formula, source, cell volume [Å³]
"Tl2CdSnSe4 (I-42m, Z = 2, X-ray diffraction)", measured, 444.1
"CH4O3N4 (P-1, 48 atoms per cell, 153 K, diffraction)", measured, 429.2
"MnV6H20C4N4O18 (P-1, 53 atoms per cell, 293 K, diffraction)", measured, 529
"Cd (hcp, P63/mmc, 2 atoms per cell, 298 K)", measured, 43.22